Computed values

r2SCAN + spin-orbit coupling gives electrons in Ca2P2O7·2H2O in P-1 a Seebeck coefficient (1e+18 cm⁻³ doping, 600 K) of -505 μV K⁻¹, a Seebeck coefficient (1e+19 cm⁻³ doping, 600 K) of -309 μV K⁻¹ and a Seebeck coefficient (1e+20 cm⁻³ doping, 600 K) of -133 μV K⁻¹.
HSE06 predicts that a carbon substitutional on silicon in amorphous Si₂N₂O (site-averaged) (remark: this method missed its lab check in oxides; a learned potential made the glass) has a vertical transition level (0 → -1) relative to the valence band maximum of 4.46 eV, an energy separation from the vertical 0 → -1 level up to the conduction band edge of 0.22 eV, a vertical transition level (-1 → 0) relative to the valence band maximum of 1.41 eV and an energy separation from the vertical -1 → 0 level up to the conduction band edge of 3.28 eV.
r²SCAN predicts that PdPtSb₂Sc₂ in Pm has an electron effective mass m* along a direction tilted 15° from the reciprocal axis a* of 0.72 mₑ, an effective mass of electrons along the crystallographic b axis of 1.3 mₑ and a me* at 15° from c of 1.4 mₑ.
r2SCAN+U predicts that B₃Li₂Mn₃O₉ in P1 has an enthalpy of formation of -2.37 eV atom⁻¹.
HSE06 predicts that GaAl4As5 in I-4 has a calculated Eg of 2.09 eV.
r2SCAN+U predicts that Cu₃O₄Ti in P2/m has a bulk modulus B0 of 144 GPa.
HSE06 predicts that C9H7BrCl3N3 in P21 has a calculated Eg of 3.09 eV.
r²SCAN predicts that As₂PtZr₆ in P-62m has a Vzz at the As nucleus of 0.07 ×10²¹ V/m², an EFG asymmetry parameter η at the As site of 0.00, a magnitude of CQ(As) of 0.536 MHz and a frequency of the uppermost As NQR line of 0.268 MHz.
HSE06 predicts that In₃Mg₁₉Sn₂ in P1 (intermediate defect pair) (remark: doubtful: it includes the strain energy of another functional's geometry) has a binding energy Eb of the defect pair (negative for attraction) of 0.005 eV.
r2SCAN+U predicts that CuFe₂O₁₂P₃ in C2/c has a ρλ along the worst axis of 179 ×10⁻¹⁶ Ω m² and a transport spin polarisation of 52 %.
r²SCAN predicts that RhCu2Al4 in Cmmm has an average volume per atom of 14.2 A^3/atom.
r2SCAN+U predicts that Sc2V2O7 in Fd-3m has an average on-site plus induced spin moment μs per V of 1 μ_B.
r²SCAN gives PdRh₃Sn₂ in Pmc2₁ a number of electrons in occupied 5p states per Sn atom of 2.5 and a Sn 5p-band center vs. EF (occupied states) of -4.14 eV.
r2SCAN+U gives YbCo4O8 in C2/m a Nv at 300 K of 1.1e+20 cm^-3, an energy offset ΔE to the next same-spin valence band of 0.07 eV and an absolute energy difference between the majority- and minority-spin VBMs of 0.02 eV.
r2SCAN+U+rVV10 gives I₄MnSn in C2/m a magnetization M of 0.00 μB per atom.
r2SCAN+rVV10 predicts that Tl2Y2PaS6 in C2/m has an electron effective mass m* of 2.60 mₑ.
r2SCAN with HSE06 band edges gives a zinc substitutional on copper in wurtz-stannite Cu₂MgS₄Si (under the most favorable growth conditions for the defect) a defect formation energy at mid-gap of 1.27 eV.
r²SCAN predicts that Al₃Hf₅N in P6₃/mcm has a closest Hf–N contact distance of 2.30 Å, a closest Hf–Al contact distance of 2.82 Å and a shortest Hf–Hf bond length of 2.83 Å.
vdW-DF2 gives zinc-blende GaAs in F-43m a vL of 4.39 km/s, a transverse elastic wave velocity of 2.67 km/s and a TD of 295 K. Measurements on it find a longitudinal speed of sound of 5.24 km/s, a transverse speed of sound of 3.35 km/s (single crystal, 300 K, piezoelectrically active shear mode) and a Debye temperature of 344 K (zincblende, 300 K).
r2SCAN+rVV10 gives As₄Ba₂In₂Sr in C2/m (for T = 300 K) a 50% quantile of the κL-weighted phonon frequency distribution for a 100 nm grain size of 44 cm-1 and a 90% quantile of the κL-weighted phonon frequency distribution for a 100 nm grain size of 101 cm-1.
HSE06 gives a (100)-oriented GaNO₂Zn₂ surface in Cmc2₁ (slab thickness = 14.4 Å) a valence band maximum below the vacuum level of 6.28 eV.
r²SCAN predicts that ZrCu4Si2 in P42/mnm (remark: metallic, and in good metals electrons carry most of the heat) has an electronic contribution to the thermal conductivity at 300 K (Wiedemann–Franz law) of 34 W/(m K), a bulk-to-shear modulus ratio of 2.22, a longitudinal speed of sound of 5.96 km/s, a vt of 3.16 km/s, an average speed of sound of 3.53 km/s, a TD of 443 K and a theoretical minimum κL of 1.2 W/(m K).
r²SCAN predicts that BiO₃Tl in R-3 has a modulus of rigidity of 16 GPa and a modulus of elasticity of 40 GPa.
phonons alone in PBEsol, with the spins held in order, at 300 K predicts that Fe4Co5 in I4/mmm has an electron mean free path due to electron-phonon scattering at 300 K of 55.7 nm and an electron-phonon resistivity ρe-ph at T = 300 K of 2.66 μΩ-cm.
r2SCAN+rVV10 predicts that Ce3Pd3Bi4 in I-43d has a Vzz at the Pd nucleus of -2.74 ×10²¹ V/m², an EFG asymmetry parameter η at the Pd site of 0.22, a magnitude of CQ(Pd) of 43.7 MHz, a frequency of the uppermost Pd NQR line of 13.0 MHz, a Vzz at the Bi nucleus of -30.0 ×10²¹ V/m² and an EFG asymmetry parameter η at the Bi site of 0.06.
r²SCAN gives a neutral As vacancy in Ga7AlAs8 in F-43m (site 16e at 0.88 0.88 0.88, As-rich) a defect formation energy of 3.95 eV.
r2SCAN shifted to the HSE06 gap predicts that silicon(IV) oxide (SiO₂) in Ama2 has an a-axis refractive index at 589 nm of 1.45, a refractive index at 589 nm for light polarized along b of 1.45 and a nc(589 nm) of 1.46. In experiments on SiO2 (P3221), the refractive index is 1.553 (at 589 nm, along c, mineralogical reference value). In experiments on SiO2 (quartz, P3121), the refractive index is 1.553 (single crystal, at 450 nm, in the basal plane).
r²SCAN predicts that cesium trifluorozincate (CsZnF₃) in P6₃/mmc has a Vzz at the Cs nucleus of 4.33 ×10²¹ V/m², an EFG asymmetry parameter η at the Cs site of 0.00, a magnitude of CQ(Cs) of 0.359 MHz, a frequency of the uppermost Cs NQR line of 0.077 MHz, a Vzz at the Zn nucleus of -2.06 ×10²¹ V/m² and an EFG asymmetry parameter η at the Zn site of 0.00.
r²SCAN predicts that Au₃PdY₄ in Pmm2 (remark: metallic, and in good metals electrons carry most of the heat) has a bulk-to-shear modulus ratio of 3.73, a longitudinal speed of sound of 3.61 km/s, a vt of 1.60 km/s, an average speed of sound of 1.81 km/s, a TD of 188 K and a theoretical minimum κL of 0.46 W/(m K).
r2SCAN + spin-orbit coupling gives holes in Tl2Pt2O7 in Fd-3m (remark: The undoped crystal's own electrons and holes change the coefficient by 10 μV/K or more up to 10¹⁹ per cm³ at 900 K, and the second set's often at heavier doping and lower temperature too. Those values hang on the gap, and on giving electrons and holes the same relaxation time. r2SCAN usually makes a gap too narrow. HSE06 gives these bands a gap of 1.70 eV) a Seebeck coefficient (1e+18 cm⁻³ doping, 900 K) of 137 μV K⁻¹, a Seebeck coefficient (1e+19 cm⁻³ doping, 900 K) of 495 μV K⁻¹, a Seebeck coefficient (1e+20 cm⁻³ doping, 900 K) of 314 μV K⁻¹ and a Seebeck coefficient (1e+21 cm⁻³ doping, 900 K) of 147 μV K⁻¹.
r²SCAN gives indium titanate (In₂TiO₅) in Pnma a frequency of the strongest IR mode of 610 cm-1, a maximum IR mode intensity of 2389 km/mol, an infrared intensity sum of 9716 km/mol and an ωLO,max of 846 cm-1.
r2SCAN+rVV10 gives AuS₃Sb in Pbcm a magnetization M of 0.00 μB per atom.